Task: estimate the PBEsol result for Sr<sub>2</sub>CrWO<sub>6</sub> double perovskite (space group I4/m).
Answer: lowest optical phonon at the zone centre (negative if imaginary) 21.80 cm⁻¹

Q: What does r2SCAN give for O6 Pd1 Sb2 (space group P4<sub>2</sub>/mnm)?
A: The mean Bader charge (Pd) is 1.17 e, the mean Bader charge (Sb) is 3.08 e and the mean Bader charge (O) is -1.22 e.

Task: estimate the r2SCAN+rVV10 with HSE06 band edges result for TlF(100) [Pbcm]/TiO<sub>2</sub>(100) [P4<sub>2</sub>/mnm].
Answer: valence offset (film less substrate) 2.16 eV and conduction offset (film less substrate) 2.28 eV

Task: estimate the r2SCAN+rVV10 result for C2/c GdNbO4(110) on P-3m1 CaZn2As2(10-11).
Answer: work of separation 0.827 J/m², shortest distance across 2.04 Å and interface dipole -1.67 eV

Task: estimate the r2SCAN result for YScGa<sub>2</sub>N<sub>4</sub> (yttrium scandium gallium nitride) (space group I-4m2).
Answer: onset of strong absorption (10 per μm) 3.062 eV, reflectance at 589 nm 26.45 %, refractive index at 589 nm 3.118, extinction coefficient at 589 nm 0.000, refractive index at 193 nm 2.521 and extinction coefficient at 193 nm 2.003

Task: estimate the r2SCAN+rVV10 shifted to the HSE06 gap result for Sr<sub>2</sub>AgBiS<sub>4</sub> (strontium silver bismuth sulfide) (space group P2/m).
Answer: refractive index at 589 nm (at 33° from a) 2.70, refractive index at 589 nm (along b) 2.84 and refractive index at 589 nm (at 13° from c) 2.98

Q: What does r2SCAN+rVV10 give for H8 Li1 N1 O8 P2 (space group P2<sub>1</sub>/c)?
A: The formation energy is -1.57 eV/atom.

Q: What does r2SCAN give for intermetallic Ca<sub>12</sub>Zn<sub>6</sub>In (space group Im-3)?
A: The volume is 30.2 Å³/atom.

Q: What does r2SCAN give for Sr2Ir2InSn3 (space group Cm)?
A: The width of hyperbolic range is 0.00 eV and the mean interband ε2 from 800 to 2500 nm is 24.

Task: estimate the r2SCAN+U+rVV10 result for CsFe<sub>2</sub>SnBr<sub>8</sub> (cesium iron tin bromide) (space group P1).
Answer: hole mass (at 8° from [110]) 17 m_e and hole mass (at 8° from [1−10]) 44 m_e

Q: What does SevenNet-l3i5 (machine-learned potential) give for Ge1 O6 Si1 Sr2 (space group P4/mmm) (m/n superlattice, m = 1, n = 1)?
A: The bulk modulus is 182 GPa.

Task: estimate the r2SCAN result for MgCrTiS<sub>4</sub> (magnesium chromium titanium sulfide) (space group Imma).
Answer: electrons per atom (filled shells, Cr 3d) 4.6, band centre from the Fermi level (filled shells, Cr 3d) -3.11 eV, electrons per atom (filled shells, Ti 3d) 2.6, band centre from the Fermi level (filled shells, Ti 3d) -2.85 eV, electrons per atom (filled shells, S 3p) 4.9 and band centre from the Fermi level (filled shells, S 3p) -3.87 eV

Task: estimate the r2SCAN result for MnRh2Te2Se2 (space group C2/m).
Answer: net magnetic moment 0.00 μB/atom

Q: What does r2SCAN give for gallium mononitride (space group P4<sub>2</sub>/mnm)?
A: The shear modulus is 94.0 GPa, the Young's modulus is 241 GPa, the Poisson ratio is 0.28, the density is 5.84 g/cm³, the hydrostatic bulk modulus is 183 GPa and the universal anisotropy index is 0.14.
When GaN (P63mc) is measured, the shear modulus is 123 GPa (isotropic average of measured elastic constants), the Young's modulus is 290 GPa and the Poisson's ratio is 0.18 (single crystal, 298 K). When GaN (wurtzite, P63mc) is measured, the density is 6.15 g/cm³ and the bulk modulus is 195 GPa.

Q: What does r2SCAN give for B2 Cs1 Hf1 O9 Rb1 W1 (space group P2<sub>1</sub>)?
A: The net magnetic moment is 0.00 μB/atom.

Task: estimate the HSE06 result for MgSc<sub>2</sub>SnO<sub>6</sub> (magnesium scandium tin oxide) (space group P-6m2).
Answer: calculated band gap 2.66 eV

Q: What does r2SCAN give for Mn<sub>8</sub>Si (manganese silicide) (space group R-3)?
A: The net magnetic moment is 0.00 μB/atom.

Q: What does r2SCAN give for intermetallic MgTiPtGa (space group F-43m) (remark: metallic, and in good metals electrons carry most of the heat)?
A: The bulk over shear modulus is 4.07, the longitudinal sound speed is 4.47 km/s, the transverse sound speed is 1.92 km/s, the mean sound speed is 2.17 km/s, the Debye temperature is 257 K and the minimum lattice thermal conductivity is 0.73 W/(m K).

Task: estimate the r2SCAN result for DyTiSi (dysprosium titanium silicide) (space group P4/nmm) (remark: 4f levels left out).
Answer: calculated band gap 0.00 eV

Q: What does r2SCAN give for B2 Bi5 Ga2 In1 (space group R3m) (+3.6% isotropic strain within the (0001) plane)?
A: The strain normal to the (0001) plane is -2.022 %.

Task: estimate the r2SCAN0 result for alpha-zirconium.
Answer: bulk modulus 100 GPa
Experiment gives it a bulk modulus of 89.8 GPa (hcp, polycrystal, 298 K).

Task: estimate the r2SCAN+U result for Sc<sub>2</sub>Ti<sub>4</sub>O<sub>9</sub> (scandium titanium oxide) (space group Cc).
Answer: rms displacement along one axis at 298 K (Sc) 0.065 Å, rms displacement along one axis at 298 K (Ti) 0.064 Å and rms displacement along one axis at 298 K (O) 0.073 Å

Task: estimate the r2SCAN result for RbPu(CO3)2 (space group C2/c).
Answer: sizes of spin moments (with spin-orbit coupling, Pu) 4.30 μB

Task: estimate the r2SCAN+rVV10 result for CoPd2Te6 (space group C2/m).
Answer: reflectance (450 nm) 63 %, reflectance (550 nm) 65 %, reflectance (633 nm) 66 % and reflectance (650 nm) 66 %

Task: estimate the r2SCAN result for I1 O6 Ra1 Tl1 (space group P312).
Answer: mean on site force constant (Tl) 235 N/m, mean on site force constant (Ra) 79 N/m, mean on site force constant (I) 791 N/m and mean on site force constant (O) 199 N/m

Q: What does r2SCAN+rVV10 give for Bi(N3)3 (space group R-3)?
A: The volume is 13.6 Å³/atom.

Task: estimate the r2SCAN result for Zr<sub>5</sub>Sn<sub>3</sub>B (zirconium tin boride) (space group P6<sub>3</sub>/mcm).
Answer: electron phonon coupling lambda 0.35, three lowest branches share of lambda 20 %, superconducting temperature 0.00 K, superconducting temperature anisotropic 0.10 K, Sommerfeld coefficient with phonon enhancement 14 mJ/(K² mol of formula units) and states of both spins at Fermi level 0.50 per eV per atom

Q: What does DD-r2SCANH with spin-orbit coupling give for orthorhombic Y<sub>2</sub>TiO<sub>5</sub>?
A: The calculated band gap is 6.22 eV.

Task: estimate the rVV10 result for a two-dimensional crystal of TaPdNiTe<sub>3</sub> (tantalum palladium nickel telluride) (space group P2<sub>1</sub>/m) (2-layer).
Answer: cleavage energy 0.48 J/m2

Task: estimate the r2SCAN result for intermetallic Sr<sub>5</sub>Au<sub>2</sub>Sn (space group I4/mcm).
Answer: states at Fermi level with spin-orbit coupling 0.68 per eV per atom

Q: What does HISS give for CrTa<sub>4</sub>NbSi<sub>6</sub> (chromium tantalum niobium silicide) (space group P2/m)?
A: The calculated band gap is 0.00 eV.

Task: estimate the r2SCAN+rVV10 result for Br2 F4 Ge1 Rb2 (space group I4/mmm).
Answer: field gradient Vzz (F) 14.5 ×10²¹ V/m² and field gradient's asymmetry (F) 0.09